We ran HSE06+D3 on ZrCl₄ in P2/c and found that its E_f is -2.03 eV/atom. As measured, it has a formation enthalpy of -982.6 kJ/mol (298 K). We ran r²SCAN+rVV10 on CdCl₂·H₂O in Pnma and found that its E_f is -1.23 eV/atom. In the lab, it shows a formation enthalpy of -688.4 kJ/mol for CdCl2(H2O) (298 K). We ran PBEsol on calcite-type ScBO₃ and found that its cell volume per atom is 10.0 Å³/atom. When it is measured, the volume is 9.93 Å³/atom (diffraction). When TiWRuAg in P4mm is calculated with r²SCAN, the computed E_gap is 0.00 eV. We ran r²SCAN+rVV10 on GaSBr in Pnma and found that its cell volume per atom is 26.3 Å³/atom. When the (010) facet of FeNiGe₂ in Pmn2₁ (5.5 Å film) is calculated with PBE (remark: doubtful), the work function Φ is 4.77 eV. When Mn₃Cu₃Ga₂ in P-6m2 is calculated with r²SCAN, the magnetic moment per atom is 0.00 Bohr magnetons per atom. When fluorite-type SnO2 in Fm-3m is calculated with PBEsol, the cell volume per atom is 11.0 Å³/atom. Measurements on SnO2 (P42/mnm) find a volume of 11.92 Å³/atom (diffraction). We ran LDA on ordered In₀.₂Ga₀.₈N in R3m (+3% biaxial strain in the (0001) plane) and found that its hole conductivity effective mass (directional harmonic mean) is 0.381 m0 and its mean biaxial stress (tension positive) is 10.77 GPa. When Cu₃O₄ in P4/m is calculated with r²SCAN, the mass density is 4.84 g/cc and the atomization energy per atom is 3.93 eV/atom. When elpasolite Cs₂LiLaCl₆ in Fm-3m (gap: HSE06) is calculated with the Bethe-Salpeter equation (on r²SCAN's bands), the BSE-calculated electron–hole binding energy of the lowest-lying spin-singlet exciton is 1.782 eV, the energy of the first bright exciton relative to the lowest singlet exciton is 123 meV, the splitting between the lowest singlet and the first non-dark singlet is 123 meV, the total oscillator strength of the lowest bright exciton is 0.58 per nm³, the oscillator strength of the first bright exciton along its strongest polarization direction is 0.6 per nm³ and the singlet–triplet exchange splitting of the lowest exciton is 7.5 meV. When ordered Zr₀.₂₅Ti₀.₇₅O₂ in Cmmm (+1.5% shear strain between [100] and [010]) is calculated with PBE0, the computed E_gap is 4.31 eV. We ran HSE06 on MgZnTiO4 in Imma and found that its computed minimum direct band gap is 3.90 eV. We ran PBE+D3(BJ) on a sheet of ordered In₀.₅Ga₀.₅S in R3m (3 layers) and found that its cleaving energy is 0.30 J/m². When ordered Ge₀.₂₅Si₀.₇₅ in P3m1 is calculated with HSE06@PBE, the computed direct band gap is 1.316 eV. When HfZrGe₂O₈ in P2 (-1% biaxial strain in the (100) plane) is calculated with PBEsol, the elastic strain energy is 1.605 meV/atom and the mean biaxial stress (tension positive) is -2.104 GPa.